Computed values

GaPd$_2$Y$_6$ (space group No. 71) / DFT-r2SCAN / hull distance: 26 meV/atom / cohesive energy: 4.55 eV per atom / N(E$_F$): 0.69 per eV per atom / unenhanced Sommerfeld coefficient γ: 14.67 mJ/(mol K²) / D$_{calc}$: 5.74 g cm⁻³
SnNi$_5$Mn$_2$ (space group No. 55) / DFT-r2SCAN / hull distance: 42 meV/atom / cohesive energy: 4.32 eV per atom / N(E$_F$): 0.37 per eV per atom / unenhanced Sommerfeld coefficient γ: 6.88 mJ/(mol K²) / D$_{calc}$: 8.69 g cm⁻³ / DFT+SOC formation energy: -0.191 eV per atom
Zn$_6$BaSi$_2$ (space group No. 123) / DFT-r2SCAN / hull distance: 122 meV/atom / cohesive energy: 2.37 eV per atom / N(E$_F$): 0.18 per eV per atom / unenhanced Sommerfeld coefficient γ: 3.87 mJ/(mol K²) / D$_{calc}$: 6.01 g cm⁻³
SrO (space group P63/mmc) / DFT-PBEsol / third-law entropy at 298.15 K: 54.12 J/(mol K); vs expt.: SrO (Fm-3m): standard entropy = 54.4 J/(mol K) (298 K)
V$_2$Ti$_2$CN$_3$ (space group No. 65) / PBEsol+DMFT / coefficient of the T-linear term in the electronic heat capacity: 15.560 mJ/(mol K²)
RhCa$_8$ (space group No. 225) / DFT-r2SCAN / hull distance: 8 meV/atom / cohesive energy: 2.59 eV per atom / N(E$_F$): 0.86 per eV per atom / unenhanced Sommerfeld coefficient γ: 18.18 mJ/(mol K²) / D$_{calc}$: 2.00 g cm⁻³
Ga$_4$BaC$_5$ (space group No. 11) / PET-MAD, harmonic, at constant volume, on a structure that the potential relaxed and DFT didn't / harmonic heat capacity at 298 K by a learned potential: 165 J/(mol K)
Ca$_2$NF (calcium nitride fluoride) (space group No. 166) / DFT-PBEsol / third-law entropy at 298.15 K: 96.16 J/(mol K)
Cu$_2$EuGe$_2$ (space group No. 139) / DFT-r2SCAN / vibrational entropy at 50 K: 22.5 J/(mol K) / vibrational entropy at 100 K: 69.5 J/(mol K) / vibrational entropy at 200 K: 140.5 J/(mol K) / vibrational entropy at 298 K: 187.0 J/(mol K) / vibrational entropy at 600 K: 272.5 J/(mol K) / vibrational entropy at 1000 K: 335.5 J/(mol K)
Ba2PdAu3Bi4 (space group P-4m2) / r2SCAN+rVV10 / hull distance: 34 meV/atom / cohesive energy: 3.64 eV per atom / N(E$_F$): 0.38 per eV per atom / unenhanced Sommerfeld coefficient γ: 9.0 mJ/(mol K²) / D$_{calc}$: 10.74 g cm⁻³ / DFT+SOC formation energy: -0.562 eV per atom
MnMoAs (space group No. 215), uniaxial strain ε = -0.75% along [110] / PBEsol+DMFT / coefficient of the T-linear term in the electronic heat capacity: 2.229 mJ/(mol K²)
InPd$_2$U$_2$ (space group No. 127) / DFT-r2SCAN / hull distance: 38 meV/atom / cohesive energy: 4.76 eV per atom / N(E$_F$): 0.97 per eV per atom / unenhanced Sommerfeld coefficient γ: 11.50 mJ/(mol K²) / D$_{calc}$: 11.71 g cm⁻³; vs expt.: Sommerfeld coefficient = 393 mJ/(mol K²) (from the specific heat)
Ba$_6$Al$_2$O$_{10}$ (space group No. 87), temperature: 300 / PET-MAD, anharmonic (SCPH), at 300 K, on a structure that the potential relaxed and DFT didn't / V(300 K) from SCPH with an ML potential: 17.74 Å^3/atom / S$_{vib}$ (300 K, SCPH, MLIP): 477 J/(mol K)
a-Zr$_{22}$Ti$_{11.3}$O$_{66.7}$ / r2SCAN+rVV10 (remark: a learned potential made the glass) / phonon entropy at 300 K: 2.16 k_B per atom / zero-point energy: 70.8 meV/atom
AlCrTaC (space group No. 187) / PBEsol+DMFT / coefficient of the T-linear term in the electronic heat capacity: 9.124 mJ/(mol K²)
TiRuNiAl (space group F-43m), on the lattice of TiFeNiAl / PBEsol+DMFT / coefficient of the T-linear term in the electronic heat capacity: 8.128 mJ/(mol K²)
Bi$_2$Pd$_8$Sc (space group No. 12) / DFT-r2SCAN / hull distance: 40 meV/atom / cohesive energy: 4.21 eV per atom / N(E$_F$): 0.44 per eV per atom / unenhanced Sommerfeld coefficient γ: 11.4 mJ/(mol K²) / D$_{calc}$: 11.42 g cm⁻³ / DFT+SOC formation energy: -0.409 eV per atom
Ga$_5$Pt$_3$Ba$_2$ (space group No. 72) / DFT-r2SCAN / hull distance: 30 meV/atom / cohesive energy: 4.32 eV per atom / N(E$_F$): 0.40 per eV per atom / unenhanced Sommerfeld coefficient γ: 9.4 mJ/(mol K²) / D$_{calc}$: 9.51 g cm⁻³ / DFT+SOC formation energy: -0.770 eV per atom
ReMoTiS$_6$ (space group No. 8), at 4.5 GPa / PBEsol+DMFT / coefficient of the T-linear term in the electronic heat capacity: 4.689 mJ/(mol K²)
CoZrHfAs, thin film exposing the (100) face, ~10 Å thick, indexed on the ordered crystal's axes, outermost As replaced by P / PBEsol+DMFT / coefficient of the T-linear term in the electronic heat capacity: 11.196 mJ/(mol K²)
AuPdSb$_2$ (space group No. 164) / DFT-r2SCAN / hull distance: 28 meV/atom / cohesive energy: 3.38 eV per atom / N(E$_F$): 0.39 per eV per atom / unenhanced Sommerfeld coefficient γ: 3.64 mJ/(mol K²) / D$_{calc}$: 10.21 g cm⁻³ / DFT+SOC formation energy: -0.226 eV per atom
CoLa$_3$Si$_3$ (space group No. 2) / DFT-r2SCAN / hull distance: 64 meV/atom / cohesive energy: 5.03 eV per atom / N(E$_F$): 0.51 per eV per atom / unenhanced Sommerfeld coefficient γ: 8.40 mJ/(mol K²) / D$_{calc}$: 5.71 g cm⁻³
AuTl5Sb2 (space group R-3m) / r2SCAN+rVV10 / hull distance: 34 meV/atom / cohesive energy: 2.67 eV per atom / N(E$_F$): 0.39 per eV per atom / unenhanced Sommerfeld coefficient γ: 7.28 mJ/(mol K²) / D$_{calc}$: 10.61 g cm⁻³ / DFT+SOC formation energy: 0.007 eV per atom
Zn$_4$MgBa$_2$Ge$_3$ (space group No. 115) / DFT-r2SCAN / hull distance: 62 meV/atom / cohesive energy: 2.73 eV per atom / N(E$_F$): 0.28 per eV per atom / unenhanced Sommerfeld coefficient γ: 6.6 mJ/(mol K²) / D$_{calc}$: 5.82 g cm⁻³